DFT results

1. CuInSn [R-3m]: DFT (r2SCAN) near-Fermi-level density of states (DOS, window half-width ≈ 0.2 eV) 0.355 states/eV per atom
2. tetragonal PtZn<sub>8</sub> [I4/mmm], biaxially strained by +2% in the (001) plane: DFT (r2SCAN) near-Fermi-level density of states (DOS, window half-width ≈ 0.2 eV) 0.243 states/eV per atom, mean in-plane stress (negative in compression) 2.174 GPa
3. rhombohedral Sb [R-3m], +1% (11-20) biaxial strain, out-of-plane dimension fixed: r²SCAN+D3(BJ)-ATM (remark: doubtful: the k-mesh, or the interpolation on it, may be too coarse) near-Fermi-level density of states (DOS, window half-width ≈ 0.2 eV) 0.051 states/eV per atom
4. hexagonal Zr<sub>2</sub>NTe [P6<sub>3</sub>/mmc]: DFT (LDA) near-Fermi-level density of states (DOS, window half-width ≈ 0.2 eV) 0.381 states/eV per atom
5. hexagonal Nb<sub>6</sub>CuAsP [P-6]: vdW-DF-cx near-Fermi-level density of states (DOS, window half-width ≈ 0.2 eV) 0.899 states/eV per atom
6. (110)-oriented tetragonal Sc<sub>4</sub>RhPd<sub>3</sub> surface [P4/mmm], 9.1 Å thick layer: DFT (PBEsol) near-Fermi-level density of states (DOS, window half-width ≈ 0.2 eV) 0.596 states/eV per atom
7. ZrGe [Pnma], at 8 GPa: OFR2 near-Fermi-level density of states (DOS, window half-width ≈ 0.2 eV) 0.225 states/eV per atom
8. trigonal V<sub>2</sub>Cu [P-3m1]: optPBE-vdW near-Fermi-level density of states (DOS, window half-width ≈ 0.2 eV) 1.261 states/eV per atom
9. Sc2RuCo [Fm-3m]: vdW-DF-C09 near-Fermi-level density of states (DOS, window half-width ≈ 0.2 eV) 0.611 states/eV per atom, average v<sub>F</sub> 5.324 10⁵ m/s
10. Mn2CuGa [P4/mmm]: TM near-Fermi-level density of states (DOS, window half-width ≈ 0.2 eV) 0.783 states/eV per atom, average v<sub>F</sub> 2.981 10⁵ m/s, degree of spin polarisation around E<sub>F</sub> -47.99 %, maximum site-projected spin moment 2.848 μB
11. orthorhombic Gd<sub>2</sub>B<sub>3</sub>C<sub>2</sub> [Cmmm], [001] axis strained by +1.5%, remaining dimensions unchanged: DFT (PBEsol) near-Fermi-level density of states (DOS, window half-width ≈ 0.2 eV) 0.330 states/eV per atom, degree of spin polarisation around E<sub>F</sub> -6.55 %, maximum site-projected spin moment 6.937 μB, strain energy E<sub>s</sub> 2.077 meV/atom, uniaxial normal stress (compression negative) 3.715 GPa
12. orthorhombic CaIrPb<sub>2</sub> [Cmcm], +2% (001) biaxial strain, out-of-plane dimension fixed: SG4 near-Fermi-level density of states (DOS, window half-width ≈ 0.2 eV) 0.540 states/eV per atom
13. monoclinic ordered In<sub>0.5</sub>GaAl<sub>0.5</sub>PN [P2], uniaxial strain ε = +2% along [010]: DFT (r2SCAN) near-Fermi-level density of states (DOS, window half-width ≈ 0.2 eV) 0.061 states/eV per atom, strain energy E<sub>s</sub> 2.114 meV/atom, uniaxial normal stress (compression negative) 2.063 GPa
14. Pt, +2.25% (111) biaxial strain, out-of-plane dimension fixed: MGGAC near-Fermi-level density of states (DOS, window half-width ≈ 0.2 eV) 1.762 states/eV per atom, average v<sub>F</sub> 4.021 10⁵ m/s, isotropically averaged Drude plasma energy 8.265 eV, in-plane Drude plasma frequency 8.056 eV, c-axis Drude plasma frequency 8.667 eV, orientationally averaged ρλ figure of merit 4.112 10⁻¹⁶ Ω m²; vs experiment: unstrained Pt (Fm-3m): plasma energy 6.6 eV (300 K, infrared Drude fit), plasma energy 5.1 eV, plasma energy 5.15 eV (Drude fit by eye to infrared optical constants)
15. tetragonal LaY<sub>2</sub>Cd [P4/mmm]: WC near-Fermi-level density of states (DOS, window half-width ≈ 0.2 eV) 1.444 states/eV per atom, average v<sub>F</sub> 2.404 10⁵ m/s
16. CoPtNiAl [R3m], (11-20) surface, 4.0 Å film: hybrid DFT (HSE06) near-Fermi-level density of states (DOS, window half-width ≈ 0.2 eV) 0.238 states/eV per atom, degree of spin polarisation around E<sub>F</sub> 38.93 %, maximum site-projected spin moment 2.134 μB